Te2Se (P63mc, No. 186), 2D slab, 2 ML
functional: HSE06+D3(BJ)
calculated direct band gap: 1.016 eV
direction-averaged hole mass mh (harmonic mean): 1.036 m_0

alpha-silver gallium oxide
functional: HSE06
calculated direct band gap: 3.456 eV
measured: AgGaO2 (Pna21): band gap 2.2 eV (powder)

Bi2TeO6 (Ccce, No. 68), in the unit cell of Bi2SeO6
functional: LDA
calculated direct band gap: 1.233 eV

Ag3SbO4 (P-43n, No. 218), [110] axis strained uniaxially by +1%
functional: HSE12
remark: doubtful
calculated direct band gap: 1.315 eV

Zn3HgMg2S6 (P3m1, No. 156)
functional: LDA
calculated direct band gap: 1.132 eV

ordered In0.5Al0.5As0.25Sb0.75 (Pmm2, No. 25), in the unit cell of In2Ga2AsSb3
functional: HSE12s+SOC
calculated direct band gap: 0.824 eV

Ag3AsS3Te (R3m, No. 160)
functional: TASK
calculated direct band gap: 1.348 eV

hexagonal InGaO3 (P63/mmc), +0.75% shear strain between [0001] and [11-20]
functional: HSE12
calculated direct band gap: 4.037 eV
measured: unstrained InGaO3 (β-Ga2O3 type, C2/m): band gap 3.3 eV (approximate)

ordered Ba0.5Sr0.5Se0.75Te0.25 (Pmmm, No. 47), +2% equibiaxial strain in (001), other strain components zero
functional: sX-LDA
calculated direct band gap: 2.313 eV

ordered MgSn0.5Si0.5N2 (I-4, No. 82), -4.5% (001) biaxial strain
functional: DSH
calculated direct band gap: 4.457 eV

ordered Sc0.5Ga0.5N (R-3m, No. 166), [11-20] axis strained uniaxially by +0.8%
functional: GW (G0W0 from HSE06)
calculated direct band gap: 4.347 eV

Hf3GeO8 (Pmmm, No. 47)
functional: DSH
calculated direct band gap: 4.443 eV

K2NiF4-type calcium orthogermanate (I4/mmm, No. 139), +0.75% (001) biaxial strain
functional: LDA
calculated direct band gap: 3.829 eV

SnPb4Se5 (R-3m, No. 166), at a pressure of 1.5 GPa
functional: HSE06
calculated direct band gap: 0.404 eV

Ag2SnCl6 (R-3), -3% biaxial strain in the (0001) plane
functional: LDA (VWN)
calculated direct band gap: 1.647 eV

HfSeH2 (R-3m, No. 166)
functional: HSE06+D3(BJ)
calculated direct band gap: 1.470 eV

3R-molybdenum diselenide (R3m, No. 160), [0001] axis strained uniaxially by +2%
functional: LAK
calculated direct band gap: 1.735 eV
measured: unstrained MoSe2 (P63/mmc): smallest direct gap 1.47 eV (single crystal, optical absorption)

CuRb4CsSb2 (R-3m, No. 166), +1.5% shear deformation between [0001] and [1-100]
functional: vdW-DF-cx
calculated direct band gap: 1.253 eV

NaScRuH6 (F-43m), on the lattice of NaLaRuH6
functional: SCAN+rVV10
calculated direct band gap: 2.499 eV

Si6CSn2Ge3 (C2, No. 5), -1.6% (001) biaxial strain
functional: HISS
calculated direct band gap: 0.719 eV
strain energy: 6.786 meV/atom
average of the two in-plane principal stresses (tension taken as positive): -3.416 GPa

C6H9FO4 (P212121), at 4 GPa
functional: GW (G0W0 from r2SCAN)
calculated direct band gap: 7.679 eV

HfZnN2 (P3m1, No. 156), [0001] axis strained uniaxially by +3%
functional: DD-r2SCANH
calculated direct band gap: 3.617 eV

C16H4Cl4N4 (P-1, No. 2)
functional: HSE12s
calculated direct band gap: 2.314 eV

CaAs2O6 (P-31m)
functional: SCAN0
calculated direct band gap: 7.005 eV